{"compound": "Ca2CdAs2 (calcium cadmium arsenide)", "space_group": "No. 36", "method": "r2SCAN+rVV10 and r2SCAN", "max. longitudinal piezo coefficient e [C/m²]": 0.87, "maximum longitudinal piezoelectric strain constant [pC/N]": 26.7, "largest shear piezoelectric strain coefficient [pC/N]": 34.0, "unsigned hydrostatic piezo coefficient dh [pC/N]": 10.4, "longitudinal piezoelectric g constant maximised over direction [mV m/N]": 140, "max. coupling kt² [%]": 8.3}
{"compound": "CaSn2As (calcium tin arsenide)", "space_group": "No. 123", "method": "MACE-MPA-0 (machine-learned potential)", "lowest ω_opt(Γ) (< 0 if imaginary) [1/cm]": -64.49}
{"compound": "InZnIr2Co2Ti2", "space_group": "No. 115", "method": "r²SCAN", "ε2^inter(3 eV)": 25, "ε2^inter(5 eV)": 9.6}
{"compound": "YCrB4 (yttrium chromium boride)", "space_group": "No. 55", "method": "Boltzmann equation in r2SCAN", "remark": "without scattering by electrons or spins", "ratio of largest to smallest principal lattice thermal conductivity at 300 K from the phonon Boltzmann equation at the r²SCAN level": 1.26, "300 K lattice thermal conductivity (LTC) in the lowest-κ direction from r2SCAN Boltzmann transport calculations [W m-1 K-1]": 46.53, "lattice thermal conductivity (κxx + κyy + κzz)/3 at 300 K in r2SCAN [W m-1 K-1]": 51.47}
{"compound": "Ni2PtO4 (nickel platinum oxide)", "space_group": "No. 65", "system": "transition: Néel", "method": "HSE06 fit to orders, Monte Carlo", "Néel temperature from HSE06 energy mapping [K]": 224}
{"compound": "film of SrBi2Ta2O9 (100) on YN (100)", "method": "r2SCAN+rVV10 with HSE06 band edges", "valence-band offset (SrBi2Ta2O9 minus YN) [eV]": -1.81, "conduction-band offset (SrBi2Ta2O9 minus YN) [eV]": 0.86}
{"compound": "K3SeO4F", "space_group": "I4/mcm", "system": "+0.75% shear strain between [100] and [001]", "method": "r²SCAN", "electron effective mass m* [m_0]": 0.67}
{"compound": "MgLa4Cu", "space_group": "P4/mmm", "method": "r2SCAN+SOC", "electronic density of states near the Fermi level (within about 0.2 eV) [states/eV per atom]": 1.341}
{"compound": "C14 Fe2Sc", "space_group": "No. 194", "observed": "Fe2Sc (Fd-3m): volume = 14.53 Å³/atom (diffraction)", "method": "r²SCAN", "cell volume per atom [A^3/atom]": 14.6}
{"compound": "Pr4N2Te3", "space_group": "No. 62", "method": "r2SCAN+rVV10 shifted to the HSE06 gap", "remark": "4f levels left out", "calculated absorption threshold measured from the band-gap energy [eV]": 0.54, "E_onset (direct absorption, α = 10/μm) [eV]": 2.52, "α at 589 nm (direct transitions only) [per μm]": 2.8, "ideal solar conversion efficiency of a 0.5 micron thick PV cell without phonon-assisted absorption [%]": 17.9}
{"compound": "Bi3GaTe6 (bismuth gallium telluride)", "space_group": "No. 36", "method": "r2SCAN+rVV10", "energy above the convex hull [meV per atom]": 108, "cohesive energy [eV/atom]": 2.76, "mass per unit volume [g/cm³]": 7.13, "ΔEf with SOC [eV/atom]": -0.125}
{"compound": "PtAuPb2 intermetallic", "space_group": "No. 164", "method": "LDA", "lowest ω_opt(Γ) (< 0 if imaginary) [1/cm]": 74.67}
{"compound": "Cs3H2F", "space_group": "No. 63", "method": "PBEsol+D3", "ΔEf [eV/atom]": -1.05}
{"compound": "orthorhombic Sr2Si", "space_group": "Pnma", "system": "neutral Si vacancy, Si-rich", "method": "r²SCAN", "formation energy before relaxation [eV]": 2.60, "change in total magnetic moment [μ_B]": 1.9}
{"compound": "TmFe2Ge2 (thulium iron germanide)", "space_group": "No. 139", "method": "r²SCAN", "plasma energy [eV]": 3.97, "Fermi-surface rms average of vF [×10⁵ m/s]": 5.70, "resistivity–mean free path product (ρλ) [×10⁻¹⁶ Ω m²]": 19.8, "smallest intraband plasma frequency [eV]": 3.74, "highest plasma frequency ωp in any direction [eV]": 4.38, "resistivity × MFP along the best axis [×10⁻¹⁶ Ω m²]": 18.5}
{"compound": "Mg2Hf intermetallic", "space_group": "No. 139", "method": "r²SCAN", "DOS(EF) (with SOC) [per eV per atom]": 0.44, "SOC-corrected cohesive energy [eV/atom]": 3.07}
{"compound": "Cu2MgTiSe4", "space_group": "I-42m", "method": "r²SCAN", "k²_max (thickness-shear mode) [%]": 0.3, "highest transverse thin-film piezoelectric coefficient e31,f [C/m²]": 0.18, "maximum energy harvesting figure of merit [GPa]": 0.26}
{"compound": "TiRhPt4 intermetallic", "space_group": "No. 12", "method": "r²SCAN", "Ti 3d projected DOS at the Fermi level (states/eV per Ti atom)": 0.44, "Rh 4d projected DOS at the Fermi level (states/eV per Rh atom)": 1.44, "Pt 5d projected DOS at the Fermi level (states/eV per Pt atom)": 0.60}
{"compound": "C20H12N2O4Pb", "space_group": "No. 2", "method": "r2SCAN+rVV10", "elastic modulus c11 [GPa]": 22.5, "elastic modulus c12 [GPa]": 14.9, "elastic modulus c13 [GPa]": 5.1, "elastic modulus c22 [GPa]": 46.0, "elastic modulus c23 [GPa]": 11.9, "elastic modulus c33 [GPa]": 26.0}
{"compound": "YCo4Zn intermetallic", "space_group": "No. 216", "method": "r²SCAN", "cell volume per atom [A^3/atom]": 13.8}
{"compound": "Mg2ZnNiO4 (magnesium zinc nickel oxide)", "space_group": "No. 6", "method": "AM05+U", "total magnetic moment per atom [μB per atom]": 0.25}
{"compound": "K3AgO2 (potassium silver oxide)", "space_group": "No. 72", "method": "r²SCAN", "effective mass of holes in the c direction [m_0]": 4.4, "a-axis hole effective mass [m_0]": 15, "effective hole mass parallel to b [m_0]": 18}
{"compound": "Zr2Pd2GaBi", "space_group": "I-42d", "method": "r²SCAN", "phonon contribution to the Helmholtz free energy (T = 50 K) [meV per atom]": 27, "phonon contribution to the Helmholtz free energy (T = 100 K) [meV per atom]": 23, "phonon contribution to the Helmholtz free energy (T = 200 K) [meV per atom]": 2, "phonon contribution to the Helmholtz free energy (T = 298 K) [meV per atom]": -30, "phonon contribution to the Helmholtz free energy (T = 600 K) [meV per atom]": -171, "phonon contribution to the Helmholtz free energy (T = 1000 K) [meV per atom]": -418}
{"compound": "KNaCu6S4 (potassium sodium copper sulfide)", "space_group": "No. 166", "method": "r²SCAN", "ΔEf [eV/atom]": -0.54}
{"compound": "Cu3GaAl2Se6 (copper gallium aluminum selenide)", "space_group": "No. 5", "system": "(11-2)-oriented surface, outermost layer 3 Cu, subsurface 3 Se, 3 Cu, 3 Se and 3 Al, from the bulk band edges", "method": "r²SCAN", "surface ionisation energy [eV]": 5.13}
{"compound": "CuZn2AlSe4", "space_group": "I-42m", "system": "Pm on Cu's site", "method": "r2SCAN with HSE06 band edges", "remark": "4f levels left out", "(2+/1+) charge transition level above the VBM [eV]": 1.71, "(2+/1+) charge transition level below the CBM [eV]": 0.53}
{"compound": "Ta2NiS5 (tantalum nickel sulfide)", "space_group": "No. 63", "method": "r2SCAN+rVV10", "solar absorptance of an opaque sample [%]": 64, "visible light transmission (VLT) through a 10 nm film [%]": 34, "energy width ΔE of the hyperbolic window [eV]": 0.00, "average imaginary part of the interband relative permittivity (800–2500 nm)": 5.9}
{"compound": "VLiTe3O12", "space_group": "No. 3", "method": "HSE06", "calculated lowest direct bandgap [eV]": 3.19, "calculated electronic band gap Eg with SOC included [eV]": 3.19, "calculated SOC-corrected minimum direct gap [eV]": 3.19}
{"compound": "BaAg4As3 (barium silver arsenide)", "space_group": "No. 123", "method": "r²SCAN", "ε2^inter(3 eV)": 11, "ε2^inter(5 eV)": 7.0}
{"compound": "Y3Ni3Ge", "space_group": "C2/m", "method": "r²SCAN", "cell volume per atom [A^3/atom]": 19.2}
{"compound": "L10 AuAg", "method": "r²SCAN", "lightness (L*)": 94, "CIELAB red-green coordinate a*": -6, "b* coordinate in CIELAB colour space": 38, "C*ab": 39}
{"compound": "film of HfGeO4 (001) on MgCO3 (10-14)", "method": "r2SCAN+rVV10 with HSE06 band edges", "valence-band offset (HfGeO4 minus MgCO3) [eV]": -0.24, "conduction-band offset (HfGeO4 minus MgCO3) [eV]": -1.15}